DFT results

SrAg2H (P-6m2)
functional: r²SCAN
atomic volume: 20.1 Å3/atom

ZnCoGe2O6 (C2/c)
functional: r2SCAN+U
atomic volume: 11.2 Å3/atom

KRhZn4 (P4/mmm)
functional: r²SCAN
atomic volume: 23.2 Å3/atom

Ba2N (R-3m), under biaxial strain of +2% in the (0001) plane
functional: SevenNet-l3i5 (machine-learned potential)
atomic volume: 37.2 Å3/atom
experimental value: unstrained Ba2N (R-3m): volume = 35.03 Å³/atom (293 K, diffraction)

PbSb2O6 (P-31m)
functional: PET-OMAD-S (machine-learned potential)
atomic volume: 14.7 Å3/atom
experimental value: volume = 14.54 Å³/atom (diffraction)

TiWC (P3m1)
functional: GGA-PBEsol
atomic volume: 12.3 Å3/atom

beta-AgI (P63mc), under 1 GPa pressure
functional: GFN1-xTB (tight binding)
atomic volume: 35.2 Å3/atom
experimental value: AgI (P63mc) at ambient pressure: volume = 34.03 Å³/atom (diffraction)

Cd2ZnSe3 (I-4m2)
functional: RPBE
atomic volume: 28.6 Å3/atom

cubic InP (F-43m), -1% uniaxial deformation along [111]
functional: GGA-PBEsol
atomic volume: 25.2 Å3/atom
experimental value: unstrained InP (F-43m): volume = 25.03 Å³/atom (diffraction)

Pd3InH (Pm-3m)
functional: r²SCAN
atomic volume: 13.3 Å3/atom

Ag2CuSbS4 (Pmn21)
functional: r²SCAN
atomic volume: 22.4 Å3/atom

spinel CuCr2Se4
functional: GGA-PBE
atomic volume: 20.1 Å3/atom
experimental value: volume = 19.72 Å³/atom (293 K, diffraction)

La3CuSiS7 (P63)
functional: r²SCAN
atomic volume: 22.6 Å3/atom

PaRhAs (P63/mmc), without spin polarization
functional: r²SCAN
atomic volume: 19.5 Å3/atom

Rb2NaOsO6 (Fmm2)
functional: r2SCANh
atomic volume: 15.3 Å3/atom

Zn2SSe (P3m1), -0.5% biaxial strain in the (0001) plane
functional: Stillinger-Weber (force field)
atomic volume: 21.3 Å3/atom

HgPt2I6 (P1)
functional: r2SCAN+rVV10
atomic volume: 33.7 Å3/atom

Ba2PtI2 (R-3m)
functional: r2SCAN+rVV10
atomic volume: 42.0 Å3/atom

Rb3Cr2H9 (R3m)
functional: r²SCAN
atomic volume: 16.1 Å3/atom

Cs2Fe2TiO5 (P-421m)
functional: r2SCAN+U
atomic volume: 21.1 Å3/atom

zinc-blende BP (F-43m), -1% uniaxial strain along [111]
functional: MACE-MPA-0 (machine-learned potential)
atomic volume: 11.5 Å3/atom
experimental value: unstrained BP (F-43m): volume = 11.68 Å³/atom (diffraction)

SrZnSb2 (Pnma)
functional: GGA-PBE
atomic volume: 28.5 Å3/atom
experimental value: volume = 28.08 Å³/atom (diffraction)

TlMgBi (P4/nmm)
functional: SevenNet-0 (machine-learned potential)
remark: doubtful: it relaxed to a cell whose proportions differ from the given one's by over 8%
atomic volume: 32.3 Å3/atom

Li2Tl2SiS4 (C222)
functional: r²SCAN
atomic volume: 22.4 Å3/atom

Ba2SrNb2O8 (P21/m)
functional: r²SCAN
atomic volume: 16.8 Å3/atom

S-MgCuAl2
functional: r²SCAN
atomic volume: 16.2 Å3/atom
experimental value: volume = 16.55 Å³/atom (diffraction)

Ge2SiC (P-4m2)
functional: GFN1-xTB (tight binding)
atomic volume: 18.0 Å3/atom

B2 CoAl (Pm-3m), -2% uniaxial deformation along [001]
functional: optB88-vdW
atomic volume: 11.3 Å3/atom

LiSnSb (F-43m)
functional: GGA-PBE
atomic volume: 24.6 Å3/atom

TiTa2NbN4 (I-4m2)
functional: GGA-PBEsol
atomic volume: 10.2 Å3/atom

Ba3CaTi4O12 (P4mm)
functional: r²SCAN
atomic volume: 12.7 Å3/atom

U5Sb3Te (P63/mcm)
functional: GGA-PBE
atomic volume: 26.0 Å3/atom